Computed values

Compound; Symmetry; Case; observed; Theory; Remark; Result
AuGa2Gd2Mg3Y; Amm2; -; -; r2SCAN; -; "field gradient Vzz (Gd) -8.92 ×10²¹ V/m²; field gradient's asymmetry (Gd) 0.83; quadrupole coupling size (Gd) 274 MHz; highest NQR line (Gd) 152 MHz; field gradient Vzz (Y) -4.67 ×10²¹ V/m²; field gradient's asymmetry (Y) 0.56"
SrFeO3; C2221; -; SrFeO3 (Pm-3m): band gap 0.0 eV (film, ellipsometry); HSE06; -; theoretical band gap 1.0 eV
MgPRh2; Pnma; -; -; r2SCAN; -; "field gradient Vzz (P) -2.20 ×10²¹ V/m²; field gradient's asymmetry (P) 0.87"
N8O6P6Yb3; P-3; T = 600 K; -; r2SCAN; -; "median speed (heat carriers along the best direction) 1.4 km/s; median lifetime (heat carriers along the best direction) 0.53 ps"
GaAl3N4; Cm; interstitial N, in the growth that favours it most; -; r2SCAN with HSE06 band edges; -; formation energy with Fermi level in mid gap 5.80 eV
Cu10Mn2Sb4S13; I-42m; -; -; r2SCAN; -; "field gradient Vzz (Mn) 8.85 ×10²¹ V/m²; field gradient's asymmetry (Mn) 0.11; quadrupole coupling size (Mn) 70.6 MHz; highest NQR line (Mn) 21.1 MHz; field gradient Vzz (Sb) -25.4 ×10²¹ V/m²; field gradient's asymmetry (Sb) 0.27"
AgAlF6Hg; P-31c; -; -; r2SCAN; -; mean electron mass 0.59 electron masses
CsF6Np; R-3; -; -; r2SCAN+U; -; "energy above hull 0.0 meV/atom; density 5.23 g/cm³"
AlC2STa4; P-6m2; -; -; r2SCAN; -; "unscreened plasma energy of free electrons 4.79 eV; least unscreened plasma energy over polarisations 1.99 eV; lowest plasmon 22.50 eV; plasmonic quality −ε1/ε2 at 633 nm 0.15; sunlight absorbed by an opaque piece 40 %; daylight through a 10 nm film 30 %"
I3KNaTl; P21/m; -; -; r2SCAN+rVV10; -; "field gradient Vzz (K) -0.80 ×10²¹ V/m²; field gradient's asymmetry (K) 0.09; quadrupole coupling size (K) 1.17 MHz; highest NQR line (K) 0.584 MHz; field gradient Vzz (Na) 0.154 ×10²¹ V/m²; field gradient's asymmetry (Na) 0.50"
K3O8RbSe2; P-3m1; -; -; r2SCAN shifted to the HSE06 gap; -; "refractive index at long wavelengths 1.57; electronic permittivity 2.47; refractive index at 589 nm 1.58; birefringence at long wavelengths 0.021; birefringence at 589 nm 0.022; Abbe number 58"
Ca2NPZn; P21/m; holes; -; HSE06 with spin–orbit coupling; -; "Seebeck coefficient at 600 K (doping 1e+18 per cm³) 535 μV/K; Seebeck coefficient at 600 K (doping 1e+19 per cm³) 339 μV/K; Seebeck coefficient at 600 K (doping 1e+20 per cm³) 162 μV/K; Seebeck coefficient at 600 K (doping 1e+21 per cm³) 41 μV/K"
KNiPaS4; P-1; -; -; r2SCAN; -; "energy above hull 42 meV/atom; cohesive energy 4.78 eV/atom; density 4.42 g/cm³; formation energy with spin-orbit coupling -1.402 eV/atom"
IrRhTi2; P4/mmm; -; -; r2SCAN; -; energy of formation -0.9 eV per atom
monoclinic ZrO2; P21/c; F on O's site next to N on O's site; -; HSE06; F_O–N_O(+5) may not be converged; net spin moment (charge +5) 1 μB
Cl6KMgRh; P312; keeping the RbMgRhCl6 lattice; -; evGW0@PBEsol; -; theoretical smallest direct gap 4.519 eV
Mg3N2OZn; P4/mmm; -; -; CHGNet 0.3.0 (machine-learned potential); without LO-TO splitting; top optical phonon 532 cm⁻¹
Li8O9Ta2; P-1; O vacancy, 2i, frac. coords. 0.42 0.36 0.06, growth conditions minimizing the defect's E_form; -; r2SCAN with HSE06 band edges; -; "formation energy with Fermi level at valence band top (charge +2) -6.33 eV; formation energy with Fermi level at valence band top (charge +1) -2.62 eV; formation energy with Fermi level at valence band top (charge 0) 1.85 eV; formation energy with Fermi level at valence band top (charge -1) 7.21 eV"
As3Cd2PSn2; C2; holes; -; HSE06 with spin–orbit coupling; -; "Seebeck coefficient at 900 K (doping 1e+18 per cm³) 111 μV/K; Seebeck coefficient at 900 K (doping 1e+19 per cm³) 416 μV/K; Seebeck coefficient at 900 K (doping 1e+20 per cm³) 246 μV/K; Seebeck coefficient at 900 K (doping 1e+21 per cm³) 108 μV/K"
Ga9Mg2Sr3; Immm; -; -; r2SCAN; -; "electrons per atom (filled shells, Ga 4s) 1.2; band centre from the Fermi level (filled shells, Ga 4s) -6.44 eV; electrons per atom (filled shells, Ga 4p) 2.5; band centre from the Fermi level (filled shells, Ga 4p) -2.90 eV"
F6LiLuRb2; Fm-3m; -; -; PBEsol; -; "Poisson's ratio (Hill average) 0.303; longitudinal speed of sound in a polycrystal 3.675 km/s; transverse speed of sound in a polycrystal 1.952 km/s; elastic Debye temperature 262.6 K"
Ti5Fe4Ru; P4/m; double counting: fixed, bands: r2scan, kelvin: 600; -; r2SCAN+DMFT at 600 K with a fixed double counting, paramagnetic; -; "paramagnet's gap by DMFT 0.0 eV; mass enhancement by DMFT 1.15; electronic heat capacity coefficient γ by DMFT, per formula unit 5.5 mJ/(mol K²); paramagnet's largest lasting local moment along one axis by DMFT 0.05 μB; largest instantaneous local moment along one axis by DMFT 1.58 μB"
MoNNa3O3; Pmn21; -; -; r2SCAN; signs depend on the cell's orientation; "Pockels coefficient (r33) -3.39 pm/V; Pockels coefficient (r23) -0.84 pm/V; Pockels coefficient (r42) -0.69 pm/V; Pockels coefficient (r13) -0.55 pm/V; Pockels coefficient (r51) -0.49 pm/V"
HfNa2Te3(021) surface; C2/m; -; -; r2SCAN+rVV10; -; surface energy 0.4 J/m²
Sc2InIrO8; Cmmm; -; -; r2SCAN; -; energy of formation -2.1 eV per atom
Ge4Ni4Sr3; Immm; -; -; r2SCAN; -; "plasma frequency 3.37 eV; rms Fermi velocity 3.95 ×10⁵ m/s; resistivity times mean free path 18.4 ×10⁻¹⁶ Ω m²; lowest plasma frequency 1.92 eV; highest plasma frequency 4.32 eV; resistivity times mean free path along best axis 11.8 ×10⁻¹⁶ Ω m²"
Cs2BiVO6; Pnma; -; -; r2SCAN; -; energy of formation -1.9 eV per atom
As3La4Sb; Pmmm; -; -; r2SCAN+rVV10; -; states at the Fermi level 0.037 per eV per atom
Ag6Al11GaLa6Pd6; Cmm2; -; -; r2SCAN; -; "lattice constant a 6.172 Å; lattice constant b 18.73 Å; lattice constant c 10.67 Å"
NiSc6Se2; P-62m; -; -; r2SCAN; -; "elastic constant (C11) 125 GPa; elastic constant (C12) 71.4 GPa; elastic constant (C13) 51.0 GPa; elastic constant (C33) 133 GPa; elastic constant (C44) 63.8 GPa"
NdS2; P21/c; start: r²SCAN; -; GW (G0W0 from r2SCAN); 4f levels left out; theoretical band gap 1.4 eV
CaMg2Rh; Pnma; -; -; r2SCAN; -; "superconducting temperature at other mu star (0.10) 0.00 K; superconducting temperature at other mu star (0.16) 0.00 K"